Computed values

wurtzite ZnO (P6₃mc), Sn at the Zn position neighboring Ag at the Zn position by DFT-HSE06 => pair binding energy (Fermi level at the valence band maximum, isolated defects minus complex) 0.05 eV, pair binding energy (Fermi level in the middle of the gap, isolated defects minus complex) 1.05 eV, pair binding energy (Fermi level at the conduction band minimum, isolated defects minus complex) 0.84 eV, pair binding energy (neutral pair from neutral constituents, isolated defects minus complex) 2.23 eV
monoclinic Pb₂SrCs₂Se₄ (C2/m), biaxially strained by -0.5% in the (001) plane by optPBE-vdW => energy difference ΔE with respect to the unstrained lattice 0.263 meV/atom, mean biaxial stress (tension positive) -0.199 GPa
tetragonal Zn₃AgY₄ (P4/mmm) by DFT-r2SCAN => interband ε_2 at 0.5 eV 39, interband ε_2 at 0.75 eV 32, interband ε_2 at 1 eV 23, interband ε_2 at 1.25 eV 17, interband ε_2 at 1.5 eV 19, interband ε_2 at 2 eV 15
monoclinic Pt₂BaP₃ (P2₁/c) by r²SCAN with spin–orbit coupling (remark: The undoped crystal's own electrons and holes change the coefficient by 10 μV/K or more up to 10¹⁸ per cm³ at 300 K, up to 10²⁰ at 600 K and up to 10²⁰ at 900 K, and the second set's often at heavier doping and lower temperature too. Those values hang on the gap, and on giving electrons and holes the same relaxation time. r2SCAN usually makes a gap too narrow. HSE06 gives these bands a gap of 0.46 eV) => intrinsic carrier density at 300 K 6.6e+17 cm^-3, intrinsic carrier density at 600 K 1.5e+19 cm^-3, intrinsic carrier density at 900 K 6.2e+19 cm^-3
double perovskite TaAlSr₂O₆ (Fm3̄m) by r²SCAN, of the electrons alone, at long wavelengths => double refraction 0.000, optical index n 2.004
tetragonal Al₂Cd₃MgCa₆ (I4mm) by PET-MAD-S 1.6 (machine-learned potential) => G_H 18.79 GPa, Hill Young's modulus E_H 47.28 GPa, highest Γ-point phonon frequency of the simulation cell 219.4 cm⁻¹, ΔH_mix relative to Ca₃Mg₂Al (P4/mmm) and Ca₃Cd₂Al (P4/mmm) 2.345 meV/atom, Poisson's ratio ν_H in the Hill approximation 0.259, v_L (polycrystal) 4.184 km s⁻¹
orthorhombic V₂Sr₂O₇ (Cmcm) by MACE-MPA-0+D3(BJ) (machine-learned potential) => cell volume per atom 12.2 Å3/atom [measured: V2Sr2O7 (P41): volume 14.50 Å³/atom (diffraction)]
C10H14O5 (P-1) by r²SCAN+rVV10 => energy above the ground-state hull 246 meV/atom, cohesive energy 4.63 eV atom⁻¹, calculated density 1.44 g/cm3
monoclinic Mg₃Si₄O₁₂ (Cc) by r²SCAN+rVV10 => B/G 2.28, longitudinal sound velocity 6.42 km s⁻¹, transverse elastic wave velocity v_t 3.38 km s⁻¹, v_m 3.78 km s⁻¹, Debye temperature θ_D 491 K, κ_L,min 1.4 W/(m·K)
triclinic SrFe₂P₄O₁₄ (P1̄) by r²SCAN+U => energy above the ground-state hull 0.0 meV/atom, calculated density 3.52 g/cm3
orthorhombic AlCrTi (Amm2) by DFT-HSE06 => theoretical bandgap energy 0.00 eV
cubic CdMg₃Te₄ (P4̄3m) by DFT-HSE06 (remark: without LO-TO splitting) => highest-frequency Γ mode without LO–TO splitting 269 cm⁻¹
zinc-blende InP (F4̄3m), Mg at the In position by DD-RSH-CAM => (-/0) charge transition level above the VBM 0.04 eV, (-/0) charge transition level below the CBM 1.41 eV [measured: InP (F-43m): defect level above the valence band 41 meV (for Mg, shallow acceptor, cation site), defect level above the valence band 41 meV (for Mg, acceptor)]
FePd4Cu (Cmmm) by DFT-r2SCAN => cell volume per atom 14.0 Å3/atom
HfZnSi (Pnma) by DFT-r2SCAN => total magnetic moment per atom 0.00 Bohr magnetons per atom
monoclinic CuSrBaO₃ (C2/m) by DFT-r2SCAN => electron effective mass m* 1.60 mₑ
monoclinic WYCa₂O₆ (C2/m) by r²SCAN+U => mean-field transition temperature T_MF 38 K, Curie–Weiss θ -40 K
tetragonal Sn₂PdSc (I4/mmm) by DFT-r2SCAN => N(E_F) with SOC 0.52 per eV per atom
trigonal PtSe₂ (0001) on top of cubic GaN (110), lattice match 2 by r²SCAN+rVV10 with HSE06 band edges (remark: this method failed a lab check: a barrier's change between two metals on one substrate) => n-SBH 1.59 eV, p-SBH 1.41 eV
body-centered tetragonal In (101)/orthorhombic AgCu₂PS₄ (010) by r²SCAN+rVV10 => shortest nearest-neighbor distance across the interface 2.71 angstrom, interfacial dipole energy -0.52 eV
tetragonal Pt₅YSi (P4/mmm) by DFT-r2SCAN => incompressibility 203 GPa
tetragonal CuAl₂ (211)/tetragonal InGaSb₂ (100) [zincblende (110)] by r²SCAN+rVV10 (remark: this method failed a lab check: work of separation) => ideal work of separation 1.10 J m⁻²
antiperovskite Mn3PtN (Pm-3m) by DFT-PBEsol (remark: not the ground state) => density of electronic states g(E) within roughly 0.2 eV on either side of the Fermi level 1.252 states/eV per atom, spin polarisation in the vicinity of the Fermi level 27.23 %, largest local spin magnetic moment μ_spin 2.151 μ_B
Mg5BeNiSe8 (Immm) by DFT-PBEsol (remark: without LO-TO splitting) => highest-frequency Γ mode without LO–TO splitting 356 cm⁻¹
tetragonal VZn₂AcN₄ (I4̄2m), -1% uniaxial deformation along [001] by DFT-r2SCAN => cell volume per atom 13.2 Å3/atom
orthorhombic MnSr₃N₃ (Cmcm), T/K = 300 by DFT-r2SCAN => phonon thermal conductivity 4.2 W/(m·K), monoisotopic lattice thermal conductivity 4.2 W/(m·K), lattice thermal conductivity including grain-boundary scattering (100 nm grains) 2.7 W/(m·K), lattice thermal diffusivity 2.2 mm²/s, volumetric heat capacity at constant volume 1.95 MJ/(m³ K), heat-capacity-weighted anharmonic phonon linewidth as a percentage of frequency 2.3
KPdCl2F (P4/mmm) by DFT-r2SCAN => electron effective mass m* 0.88 mₑ
rhombohedral Rb₃PO₃S (R3c) by DFT-r2SCAN => average Bader volume per Rb atom 27.7 Å3, average Bader volume per P atom 4.5 Å3, average Bader volume per O atom 18.6 Å3, average Bader volume per S atom 38.2 Å3
triclinic C₆H₁₄O₂S₂ (P1̄) by r²SCAN+rVV10 shifted to the HSE06 gap => direct optical absorption onset E_onset at 1 μm⁻¹ 5.84 eV, theoretical absorption edge offset above E_g 0.21 eV, direct optical absorption onset E_onset at 10 μm⁻¹ 6.37 eV, 589 nm absorption coefficient due to k-conserving transitions 0.00 per μm, ideal solar conversion efficiency of a 0.5 micron thick PV cell without phonon-assisted absorption 0.0 %
triclinic C₂₀H₁₇N₃O₃ (P1) by optB86b-vdW => theoretical bandgap energy 2.76 eV
tetragonal SnGaMg₁₄ (P4/mmm) by DFT-r2SCAN => N(E_F) with SOC 0.34 per eV per atom
BaZnAl (P-6m2) by DFT-r2SCAN => Zn quadrupolar coupling magnitude 13.0 MHz, highest pure quadrupole resonance frequency of zinc 3.90 MHz, V_zz(Al) 0.11 ×10²¹ V/m², Al quadrupolar asymmetry parameter η_Q 0.00, Al quadrupolar coupling magnitude 0.388 MHz, highest pure quadrupole resonance frequency of aluminum 0.117 MHz